First-principles data

higher manganese silicide Mn15Si26 by BLYP -> V/N 12.5 Å³ per atom; vs expt.: volume 12.18 Å³/atom (diffraction)
cubic BaSrAuSb [F-43m] by PET-OMAD-S (machine-learned potential) -> V/N 31.4 Å³ per atom
Nb2Mn3Fe [P63/mmc] by r2SCAN -> V/N 13.9 Å³ per atom
CaCu2Sn2 [C2/m] by PBEsol -> V/N 20.7 Å³ per atom
triclinic Ti4S7O [P1] by MACE-MPA-0 (machine-learned potential) (remark: doubtful) -> V/N 20.8 Å³ per atom
rhombohedral CuBeCoO3 [R3m] by r2SCAN+U -> V/N 8.8 Å³ per atom
rhombohedral AuScO2 [R-3m] by PBEsol -> V/N 13.5 Å³ per atom
monoclinic LaY2N3 [C2/m] by r2SCAN -> V/N 16.0 Å³ per atom
orthorhombic TiCuB [Cmcm] by MACE-MPA-0 (machine-learned potential) -> V/N 10.9 Å³ per atom
tetragonal Ga3Ge2 [I4/mmm] by r2SCAN -> V/N 20.6 Å³ per atom
orthorhombic InCl2F [Immm] by r2SCAN+rVV10 -> V/N 22.1 Å³ per atom
tetragonal Ti3Ir3Al2 [P4/mmm] by r2SCAN -> V/N 14.9 Å³ per atom
monoclinic Sr2NiF6 [P2_1/c] by r2SCAN+U+rVV10 -> V/N 12.7 Å³ per atom
cubic TaPt3 [Pm-3m], -2% biaxial strain parallel to (110) by WC -> V/N 15.4 Å³ per atom; vs expt.: unstrained TaPt3 (Pmmn): volume 15.39 Å³/atom (diffraction)
trigonal NaTlMoBr6 [P-31c] by r2SCAN+U+rVV10 -> V/N 30.2 Å³ per atom
orthorhombic AgCu2In4 [Fmm2] by r2SCAN -> V/N 19.8 Å³ per atom
Rb2KLuI6 [Fm-3m] by r2SCAN+rVV10 -> V/N 47.5 Å³ per atom
tetragonal CdZn2S3 [I-4m2], +0.75% biaxial strain parallel to (001) by PBEsol -> V/N 21.0 Å³ per atom
alpha-lithium boron nitride, under an applied pressure of 5 GPa by HSE06 -> V/N 8.7 Å³ per atom; vs expt.: Li3BN2 (P42/mnm) at ambient pressure: volume 9.45 Å³/atom (diffraction)
MgCdO2 [R3m] by r2SCAN -> V/N 14.0 Å³ per atom
cubic copper(II) sulfide [F-43m] by r2SCAN -> V/N 17.2 Å³ per atom; vs expt.: CuS (P63/mmc): volume 16.82 Å³/atom (55 K, diffraction)
cubic NbRhNi4 [F-43m] by LDA -> V/N 11.5 Å³ per atom
monoclinic Ho3ONSe2 [C2/m] by r2SCAN -> V/N 20.3 Å³ per atom
tetragonal Cr5MoSi2 [P-4m2] by BEEF-vdW -> V/N 12.1 Å³ per atom